Computed values

[DFT (r2SCAN)] Fe6Al2C (space group P4/mmm): logarithmic volume derivative of the magnetic moment = 0.95, incompressibility K = 158 GPa
[r2SCAN+U] CuZn2F6 (space group Pnnm): formation enthalpy = -2.33 eV/atom
[DFT (r2SCAN)] FeBi2PbO6 (space group R3), ordering with R3 symmetry, 42% of pairs unlike: calculated band gap = 0.00 eV
[MS2] AlB2-type uranium diboride: volume = 10.7 Å³ per atom [experimental value: volume = 11.28 Å³/atom (diffraction)]
[r2SCAN+rVV10] SnZnSSe (space group P3m1), +3% biaxial strain in the (0001) plane, other dimensions held: electron band mass = 0.16 m₀
[DFT (r2SCAN)] Fe2Co3Ge (space group P-3m1), (10-10) surface, 6.9-Å-thick slab: vacuum work function = 4.38 eV
[DFT (r2SCAN)] Ca2AgSn3 (space group Cm): N(E_F) including spin-orbit coupling = 0.40 per eV per atom
[band alignment in G0W0 (on r2SCAN's bands)] SbB3O6 (space group C2), (20-1) surface: ionisation energy of the most stable surface (G₀W₀) = 9.41 eV, surface G0W0 electron affinity = 2.97 eV
[HSE06+BSE] Sr2LuBiO6 (space group C2/m) (remark: doubtful): lowest direct exciton binding energy = 0.696 eV, n_BSE(589 nm) = 2.185
[DFT (r2SCAN)] TmCo2Si2 (space group I4/mmm): small-sphere absorption in water over the 400–700 nm range = 18 μm²/μm³, small-sphere absorption in water over the 700–1350 nm range = 6.5 μm²/μm³
[DFT (r2SCAN)] Y2VRu3 (space group P63/mmc): single-crystal elastic constant C11 = 223 GPa, single-crystal elastic constant C12 = 119 GPa, single-crystal elastic constant C13 = 115 GPa, single-crystal elastic constant C33 = 251 GPa, single-crystal elastic constant C44 = 15.1 GPa
[HSE06 + spin-orbit coupling] BaUSi2O8 (space group Cmcm), hole transport (remark: The holes are so heavy that they may hop rather than move in bands, which the calculation assumes): max. power factor/τ (T = 300 K) = 8.4 ×10¹⁰ W/(m K² s), max. power factor/τ (T = 600 K) = 11 ×10¹⁰ W/(m K² s), max. power factor/τ (T = 900 K) = 11 ×10¹⁰ W/(m K² s)